{"compound": "TlAgCd2As2Se6", "space_group": "I-42m, #121", "method": "r2SCAN+rVV10", "magnetic moment per atom [Bohr magnetons per atom]": 0.00}
{"compound": "Fe3Co2Rh", "space_group": "P-3m1, #164", "method": "r2SCAN+rVV10", "magnetic moment per atom [Bohr magnetons per atom]": 2.34}
{"compound": "LaY3Bi8Ta4O28", "space_group": "P2/m, #10", "method": "r2SCANh", "magnetic moment per atom [Bohr magnetons per atom]": 0.00}
{"compound": "Ca2AlO4", "space_group": "I4/mmm, #139", "method": "r2SCAN meta-GGA", "magnetic moment per atom [Bohr magnetons per atom]": 0.14}
{"compound": "alpha-manganese monoarsenide", "space_group": "P6_3/mmc, #194", "method": "OFR2", "magnetic moment per atom [Bohr magnetons per atom]": 1.53, "experiment": "saturation moment per atom = 1.7 μB (hexagonal NiAs-type, single crystal, 0 K, magnetization)"}
{"compound": "C40 TaSi2", "space_group": "P6422", "method": "rVV10", "magnetic moment per atom [Bohr magnetons per atom]": 0.00}
{"compound": "CaMn2Ge2", "space_group": "I4/mmm, #139", "method": "r2SCAN meta-GGA", "magnetic moment per atom [Bohr magnetons per atom]": 0.00}
{"compound": "K2MnU2Te6", "space_group": "C2/m, #12", "method": "r2SCAN+rVV10", "magnetic moment per atom [Bohr magnetons per atom]": 0.82}